Simulation summary

MS2 predicts that a sheet of CrSnTe3 has an ionization potential of 4.96 eV. GGA-PBE gives Cd2SSe in P-4m2 (-1.6% biaxial strain in the (001) plane) a volume of 27.4 Å³ per atom. GGA-PBEsol gives delafossite CuRhO2 ((0001)-plane biaxial strain: -0.8%) an energy relative to the unstrained cell of 1.214 meV/atom and a mean in-plane stress, positive in tension of -1.639 GPa. r2SCAN+rVV10 predicts that Rb4PbBr6 in R-3c has a computed band gap of 4.27 eV. In experiments on SnTaS2 (P63/mmc), the density is 7.31 g/cm³ (density from cell, neutron powder diffraction). r2SCAN+rVV10 gives SnTaS2 in P63/mmc a density of 7.28 g/cm³, an energy above competing phases of -19 meV/atom, a cohesive energy of 5.46 eV/atom and a states at Fermi level of 0.24 per eV per atom. MS2 predicts that SrPd2P2 in I4/mmm has a density of states within about 0.2 eV of the Fermi level of 0.366 states/eV per atom. r²SCAN gives Sr(HF)2(HF2)F in P1 a volume of 11.6 Å³ per atom. revPBE gives a neutral N self-interstitial in layered hexagonal AlN (48-site supercell, μ_Al at the Al-rich limit) (remark: doubtful: it includes the strain energy of another functional's geometry) a formation energy of 7.49 eV. r²SCAN gives ZnF2 in Pbcn (temperature: 300) a share of the heat-carrying phonons' scattering that is by four-phonon collisions at 300 K by the Boltzmann equation in r2SCAN of 8 % and a free path beyond which half of the heat is carried at 300 K by the Boltzmann equation in r2SCAN of 15.6 nm. r2SCAN with core polarisation predicts that the negatively charged NV center with a side-site silicon atom in diamond strained by (+1%, +1%, 0%) with carbon-13 at 0.56% and silicon-29 at 10% abundance has a contact coupling a of ¹³C at C1 of 138 MHz. SevenNet-0 (machine-learned potential) gives Hf2Pd in I4/mmm (-1% biaxial strain in the (001) plane) (remark: without LO-TO splitting) a highest zone-center phonon frequency of 154 cm⁻¹. MACE-MPA-0 (machine-learned potential) predicts that Ca2FeH6 in Fm-3m (on the lattice of Ca2OsH6) has a bulk modulus of 35 GPa. GGA-PBE gives Y5Ge3 in P6_3/mcm a volume of 25.3 Å³ per atom. HSE gives Na2Al2As2O in P-6m2 a computed least direct gap of 2.74 eV. HSE gives ZrSn in F-43m a volume of 35.6 Å³ per atom. DFT-LDA gives a sheet of WMo3O12 in Amm2 (1 monolayer) a cleavage energy of 0.47 J/m². r²SCAN predicts that LuCoAl2 in Cmcm has a bulk modulus of 105 GPa. r²SCAN gives Pt2NbAl in P6_3/mmc a density of 13.00 g/cm³, an energy above competing phases of 52 meV/atom, a cohesive energy of 6.20 eV/atom and a states at Fermi level of 0.53 per eV per atom. r2SCAN+rVV10 gives PbTe in R-3m a net magnetic moment of 0.00 μB per atom. When Nb3Sn (Pm-3n) is measured, the superconducting temperature is 18 K (A15, approximate). anisotropic Eliashberg theory in PBEsol gives cubic Nb3Sn a superconducting temperature by anisotropic Eliashberg theory of 21.6 K. r²SCAN gives SrCaAg in Cmcm a formation energy of -0.19 eV per atom. Measurements on Fe2O3 (α, R-3c) find a band gap of 2.2 eV (pure). HSE predicts that Fe2O3 in Cmc2_1 has a computed band gap of 4.17 eV. r²SCAN predicts that SrLaVTcO6 in P2_1 has a density of 6.43 g/cm³ and a cohesive energy of 6.24 eV/atom. r²SCAN predicts that Cs4SnSiP4 in I222 has a change of the mean refractive index with pressure of 30.60 10⁻³ per GPa, a largest acousto-optic figure of merit for longitudinal sound of 44.94 10⁻¹⁵ s³/kg and a largest Brillouin figure n⁷p²/ρv of 803.6 10⁻⁹ m² s/kg. isotropic Eliashberg theory in PBEsol gives ZrBeB in P-6m2 a superconducting temperature by isotropic Eliashberg theory of 0.5 K. Experimentally, TiRh3 (Pm-3m) has a density of 10.51 g/cm³ and a = 3.815 Å (77.5 to 80 at% Rh, annealed 600 to 1630 C). GGA-PBEsol gives L12 TiRh3 a density of 10.79 g/cm³, a mean distance to the nearest neighbour of 2.687 Å, a lattice constant a of 3.800 Å and a mean distance from the Rh site to its 12 nearest neighbours of 2.687 Å. r²SCAN predicts that orthorhombic polyethylene (CH2) has a volume of 7.7 Å³ per atom. r²SCAN predicts that Rb3TlF6 in P2_1/c has a density of 4.62 g/cm³, an energy above competing phases of 8 meV/atom and a cohesive energy of 3.61 eV/atom. GGA-PBE predicts that La2RuI2 in P-3m1 has a net magnetic moment of 0.00 μB per atom. r²SCAN predicts that GaSn2Br4Cl in I4/mcm has a density of 4.64 g/cm³ and a cohesive energy of 2.80 eV/atom. r²SCAN gives Cr4AlGeC2 in P-6m2 a largest atomic moment of 1.46 μB, a magnetisation of 0.00 T, a size of the spin polarisation at Fermi level of 0.0 % and a lead of parallel spins over the best other order of -53 meV per magnetic atom. Experimentally, Ga2AlN3 (alloy, P63mc) has a band gap of 4.09 eV (film, photoluminescence peak). HSE06@PBE gives Ga2AlN3 in Cm (+4.5% biaxial strain in the (100) plane) a computed band gap of 3.09 eV.